First-principles data

Within r2SCAN+rVV10, Ge1 Li1 (I4$_1$/a, No. 88) is found to have a volume of 16.9 Å³/atom. As measured, Ge1 Li1 (I41/a) has a volume of 17.23 Å³/atom (293 K, diffraction). Ge1 Rh3 Y2 (R$\bar{3}$m, No. 166) was studied in DFT (r2SCAN), where its volume equals 17.6 Å³/atom. 2H-CrSe$_2$ was studied in r2SCAN+rVV10, where its volume equals 20.2 Å³/atom. Fe5 Mn1 (P2/m, No. 10) was studied in DFT (r2SCAN) (remark: doubtful: the cell isn't fully relaxed), where its volume equals 11.6 Å³/atom. Al1 Ca1 In1 O4 (P2$_1$/m, No. 11) was studied in DFT (PBEsol), where its volume equals 12.1 Å³/atom. As3 Se2 (R$\bar{3}$m, No. 166) was studied in r2SCAN+rVV10, where its volume equals 22.4 Å³/atom. Within DFT (r2SCAN), L10 VIr (P4/mmm, No. 123) is found to have a volume of 13.7 Å³/atom. Experimentally, it has a volume of 14.00 Å³/atom (diffraction). Within r2SCAN+rVV10, Cr3 Rh1 Te8 (R$\bar{3}$m, No. 166) is found to have a volume of 26.2 Å³/atom. Ag2YGaSe4 (I-4) was studied in DFT (PBEsol), where its volume equals 26.7 Å³/atom. Within r2SCAN+rVV10, Ge2 Si1 Te3 Y6 (C2/m, No. 12) is found to have a volume of 27.4 Å³/atom. FrTlI2 (R-3m) was studied in hybrid DFT (HSE06), where its volume equals 53.2 Å³/atom. CoCu7 (Fm-3m) was studied in DFT (r2SCAN), where its volume equals 11.5 Å³/atom. Within PET-OMAD-S (machine-learned potential), ordered ZnS$_{0.25}$Se$_{0.5}$Te$_{0.25}$ (Amm2, No. 38) is found to have a volume of 22.9 Å³/atom. K1 Li1 Se1 (P$\bar{6}$m2, No. 187) was studied in BLYP, where its volume equals 27.5 Å³/atom. Experimentally, K1 Li1 Se1 (P4/nmm) has a volume of 24.62 Å³/atom (diffraction). GaAl3P3Sb (Cm) was studied in DFT (PBEsol), where its volume equals 22.3 Å³/atom. Within r2SCAN+rVV10, BaLaAsO (Pmc21) is found to have a volume of 29.5 Å³/atom. Within DFT (r2SCAN), Cs1 Ga1 O3 Rb2 (C2/m, No. 12) is found to have a volume of 21.2 Å³/atom. Hg6GeTe4S4 (F-43m) was studied in r2SCAN+rVV10, where its volume equals 29.1 Å³/atom. Fe1 Mn1 Ru4 Ti2 (P4/mmm, No. 123) was studied in DFT (r2SCAN), where its volume equals 13.8 Å³/atom. Within r2SCAN+rVV10, Cu4 Sn1 Te4 (P6$_3$mc, No. 186) is found to have a volume of 25.4 Å³/atom. Within SevenNet-l3i5 (machine-learned potential), Y4Rh2Co2BC (I4/mmm) (-1% uniaxial strain along [001]) is found to have a volume of 18.1 Å³/atom. Within DFT (PBEsol), TlFeSe2 (C2/m) (-2% uniaxial strain along [010]) (remark: not the ground state; doubtful) is found to have a volume of 22.8 Å³/atom. Experimentally, unstrained TlFeSe2 (C2/m) has a volume of 25.75 Å³/atom (diffraction). Within EAM (force field), fcc Au (+1.5% uniaxial strain along [111]) is found to have a volume of 17.0 Å³/atom. As measured, unstrained Au (Fm-3m) has a volume of 16.88 Å³/atom (293 K, diffraction). ZnHfN (Pc) was studied in DFT (r2SCAN), where its volume equals 13.2 Å³/atom. Fe1 Ni9 V2 (Immm, No. 71) was studied in DFT (r2SCAN), where its volume equals 10.9 Å³/atom. Cu1 Si2 Ta1 (P4/nmm, No. 129) was studied in hybrid DFT (HSE06), where its volume equals 13.9 Å³/atom. In3Ga (P4/mmm) was studied in DFT (r2SCAN), where its volume equals 24.3 Å³/atom. ordered GeS$_{1.5}$Te$_{0.5}$ (Pmn2$_1$, No. 31) was studied in rVV10, where its volume equals 24.5 Å³/atom. Ag2ScSbO5 (C2) was studied in r2SCAN+rVV10, where its volume equals 13.5 Å³/atom. Within DFT (r2SCAN), Ca1 Cs2 F12 Zn3 (R$\bar{3}$m, No. 166) is found to have a volume of 16.1 Å³/atom. Cu1 Mn1 Zr4 (P4/mcc, No. 124) was studied in DFT (r2SCAN), where its volume equals 19.5 Å³/atom. Cu2 In1 Sc1 (P6$_3$/mmc, No. 194) was studied in DFT (r2SCAN), where its volume equals 16.6 Å³/atom. Experimentally, Cu2 In1 Sc1 (Fm-3m) has a volume of 16.09 Å³/atom (diffraction).